First-principles data

TiCoSb (#216), element: Sb, at: X | a learned potential, harmonic, on a structure that the potential relaxed and DFT didn't | minimum optical mode frequency at Γ from a machine-learning force field (MLFF, imaginary modes negative): 237 cm-1 | highest zone-centre mode wavenumber from an ML force field neglecting LO/TO splitting: 266 cm-1 | lowest phonon frequency at cell-doubling wavevectors from a machine-learning potential (negative if imaginary): 115 cm-1 | wavenumber of the largest imaginary mode from a machine-learned force field (written as negative, 0 if absent): 0 cm-1 | upper limit of the phonon spectrum predicted by an ML potential: 324 cm-1 | MLIP-predicted mean phonon wavenumber: 211 cm-1; vs experimental value: highest zone-centre phonon = 264 cm⁻¹ (half-Heusler, 300 K, Raman spectroscopy)
KSrNbO<sub>4</sub> (#129) | a learned potential, harmonic, on a structure that the potential relaxed and DFT didn't | minimum optical mode frequency at Γ from a machine-learning force field (MLFF, imaginary modes negative): 33 cm-1 | highest zone-centre mode wavenumber from an ML force field neglecting LO/TO splitting: 816 cm-1 | lowest phonon frequency at cell-doubling wavevectors from a machine-learning potential (negative if imaginary): 22 cm-1 | wavenumber of the largest imaginary mode from a machine-learned force field (written as negative, 0 if absent): 0 cm-1 | upper limit of the phonon spectrum predicted by an ML potential: 899 cm-1 | MLIP-predicted mean phonon wavenumber: 297 cm-1
TaNiH<sub>2</sub> (#63), element: H | a learned potential, harmonic, on a structure that the potential relaxed and DFT didn't | minimum optical mode frequency at Γ from a machine-learning force field (MLFF, imaginary modes negative): 91 cm-1 | highest zone-centre mode wavenumber from an ML force field neglecting LO/TO splitting: 1450 cm-1 | lowest phonon frequency at cell-doubling wavevectors from a machine-learning potential (negative if imaginary): 27 cm-1 | wavenumber of the largest imaginary mode from a machine-learned force field (written as negative, 0 if absent): 0 cm-1 | upper limit of the phonon spectrum predicted by an ML potential: 1484 cm-1 | MLIP-predicted mean phonon wavenumber: 733 cm-1
Ba<sub>2</sub>BiAcO<sub>6</sub> (#225) | PET-MAD, harmonic (on a structure that the potential relaxed and DFT didn't) | minimum optical mode frequency at Γ from a machine-learning force field (MLFF, imaginary modes negative): -167 cm-1 | highest zone-centre mode wavenumber from an ML force field neglecting LO/TO splitting: 635 cm-1 | lowest phonon frequency at cell-doubling wavevectors from a machine-learning potential (negative if imaginary): -154 cm-1 | wavenumber of the largest imaginary mode from a machine-learned force field (written as negative, 0 if absent): -167 cm-1 | upper limit of the phonon spectrum predicted by an ML potential: 649 cm-1 | wavenumber of the octahedral tilting phonon calculated with a machine-learned force field (negative when imaginary): -167 cm-1
L12 TaCo3 (Pm-3m) | a learned potential, harmonic, on a structure that the potential relaxed and DFT didn't | minimum optical mode frequency at Γ from a machine-learning force field (MLFF, imaginary modes negative): 172 cm-1 | highest zone-centre mode wavenumber from an ML force field neglecting LO/TO splitting: 271 cm-1 | lowest phonon frequency at cell-doubling wavevectors from a machine-learning potential (negative if imaginary): 87 cm-1 | wavenumber of the largest imaginary mode from a machine-learned force field (written as negative, 0 if absent): 0 cm-1 | upper limit of the phonon spectrum predicted by an ML potential: 290 cm-1 | MLIP-predicted mean phonon wavenumber: 203 cm-1
CsNb<sub>2</sub>O<sub>6</sub>H (#9) | a learned potential, harmonic, on a structure that the potential relaxed and DFT didn't | minimum optical mode frequency at Γ from a machine-learning force field (MLFF, imaginary modes negative): 44 cm-1 | highest zone-centre mode wavenumber from an ML force field neglecting LO/TO splitting: 3809 cm-1 | lowest phonon frequency at cell-doubling wavevectors from a machine-learning potential (negative if imaginary): 24 cm-1 | wavenumber of the largest imaginary mode from a machine-learned force field (written as negative, 0 if absent): 0 cm-1 | upper limit of the phonon spectrum predicted by an ML potential: 3809 cm-1 | MLIP-predicted mean phonon wavenumber: 477 cm-1
IrZn (#187), element: Zn | PET-OMAD, harmonic (on a structure that the potential relaxed and DFT didn't) | minimum optical mode frequency at Γ from a machine-learning force field (MLFF, imaginary modes negative): 123 cm-1 | highest zone-centre mode wavenumber from an ML force field neglecting LO/TO splitting: 257 cm-1 | lowest phonon frequency at cell-doubling wavevectors from a machine-learning potential (negative if imaginary): 64 cm-1 | wavenumber of the largest imaginary mode from a machine-learned force field (written as negative, 0 if absent): 0 cm-1 | upper limit of the phonon spectrum predicted by an ML potential: 257 cm-1 | MLIP-predicted mean phonon wavenumber: 148 cm-1
NaLaMgTeO<sub>6</sub> (#146) | a learned potential, harmonic, on a structure that the potential relaxed and DFT didn't | minimum optical mode frequency at Γ from a machine-learning force field (MLFF, imaginary modes negative): 44 cm-1 | highest zone-centre mode wavenumber from an ML force field neglecting LO/TO splitting: 796 cm-1 | lowest phonon frequency at cell-doubling wavevectors from a machine-learning potential (negative if imaginary): 64 cm-1 | wavenumber of the largest imaginary mode from a machine-learned force field (written as negative, 0 if absent): 0 cm-1 | upper limit of the phonon spectrum predicted by an ML potential: 803 cm-1 | MLIP-predicted mean phonon wavenumber: 358 cm-1
Re<sub>3</sub>SnAs<sub>6</sub> (#42), element: Sn | a learned potential, harmonic, on a structure that the potential relaxed and DFT didn't | minimum optical mode frequency at Γ from a machine-learning force field (MLFF, imaginary modes negative): 83 cm-1 | highest zone-centre mode wavenumber from an ML force field neglecting LO/TO splitting: 278 cm-1 | lowest phonon frequency at cell-doubling wavevectors from a machine-learning potential (negative if imaginary): 72 cm-1 | wavenumber of the largest imaginary mode from a machine-learned force field (written as negative, 0 if absent): 0 cm-1 | upper limit of the phonon spectrum predicted by an ML potential: 286 cm-1 | MLIP-predicted mean phonon wavenumber: 190 cm-1
Ba<sub>5</sub>Zr<sub>5</sub>Ge<sub>2</sub>S<sub>19</sub> (#11) | a learned potential, harmonic, on a structure that the potential relaxed and DFT didn't | minimum optical mode frequency at Γ from a machine-learning force field (MLFF, imaginary modes negative): 25 cm-1 | highest zone-centre mode wavenumber from an ML force field neglecting LO/TO splitting: 455 cm-1 | lowest phonon frequency at cell-doubling wavevectors from a machine-learning potential (negative if imaginary): 14 cm-1 | wavenumber of the largest imaginary mode from a machine-learned force field (written as negative, 0 if absent): 0 cm-1 | upper limit of the phonon spectrum predicted by an ML potential: 460 cm-1 | MLIP-predicted mean phonon wavenumber: 188 cm-1
KAuBr<sub>4</sub> (#14) | a learned potential, harmonic, on a structure that the potential relaxed and DFT didn't | minimum optical mode frequency at Γ from a machine-learning force field (MLFF, imaginary modes negative): 27 cm-1 | highest zone-centre mode wavenumber from an ML force field neglecting LO/TO splitting: 265 cm-1 | lowest phonon frequency at cell-doubling wavevectors from a machine-learning potential (negative if imaginary): 15 cm-1 | wavenumber of the largest imaginary mode from a machine-learned force field (written as negative, 0 if absent): 0 cm-1 | upper limit of the phonon spectrum predicted by an ML potential: 269 cm-1 | MLIP-predicted mean phonon wavenumber: 109 cm-1
hexagonal Pd<sub>2</sub>As | a learned potential, harmonic, on a structure that the potential relaxed and DFT didn't | minimum optical mode frequency at Γ from a machine-learning force field (MLFF, imaginary modes negative): 76 cm-1 | highest zone-centre mode wavenumber from an ML force field neglecting LO/TO splitting: 222 cm-1 | lowest phonon frequency at cell-doubling wavevectors from a machine-learning potential (negative if imaginary): 35 cm-1 | wavenumber of the largest imaginary mode from a machine-learned force field (written as negative, 0 if absent): 0 cm-1 | upper limit of the phonon spectrum predicted by an ML potential: 240 cm-1 | MLIP-predicted mean phonon wavenumber: 134 cm-1